First-principles data

monoclinic Y2MoO6, substitutional Mn on the Y site by the study of a defect in HSE06 (with r2SCAN's lattice and size correction) -> HSE06 donor ionization energy 2.51 eV, depth of the deepest CTL from the closest band edge (HSE06 hybrid functional) 1.16 eV
Er$_4$NiGa$_{12}$ (space group Im$\bar{3}$m, No. 229) by DFT (r2SCAN) -> CIE 1976 lightness 85, CIELAB a* (+ red, − green) -1, CIELAB b* 0.00, CIELAB chroma C* 2
Ba$_2$TiGe$_2$O$_8$ (space group Cmm2, No. 35) by DFT-PBE -> volume per atom 16.4 Å3/atom; vs experiment: volume = 15.61 Å³/atom (diffraction)
MgI$_2$ (space group R$\bar{3}$m, No. 166) by r2SCAN+rVV10 -> splitting of the top two valence bands 0.00 eV
Ca$_3$AgAu$_2$ (space group Cmmm, No. 65) by DFT (r2SCAN) -> unscreened Drude plasma frequency ħω_p 6.28 eV, minimum unscreened plasma energy over polarizations 6.17 eV, ħω of the lowest plasmon 10.56 eV, localised surface plasmon Q factor (−ε$_1$/ε$_2$) for 633 nm light 0.72, solar absorptance at zero transmittance 31 %, daylight transmittance of a 10 nm film 48 %
AgIr$_2$F$_{11}$ (space group I4/mcm, No. 140) by DFT (r2SCAN) -> zz component of the Ag electric-field-gradient tensor in its principal axis system 2.76 ×10²¹ V/m², asymmetry parameter η of the Ag EFG tensor 0.00
Rb$_4$HgPu$_3$S$_8$ (space group R$\bar{3}$m, No. 166) by r2SCAN+rVV10 -> distance between the nearest plutonium and sulfur atoms 2.77 Å, distance between the nearest mercury and sulfur atoms 2.82 Å, distance between the nearest rubidium and sulfur atoms 3.29 Å
ReAl$_{12}$ (space group Im$\bar{3}$, No. 204) by DFT (r2SCAN) -> Re 5d PDOS per atom integrated over occupied states 6.5, Re 5d-band center vs. E$_F$ (occupied states) -2.86 eV, Al 3p PDOS per atom integrated over occupied states 2.1, Al 3p-band center vs. E$_F$ (occupied states) -4.18 eV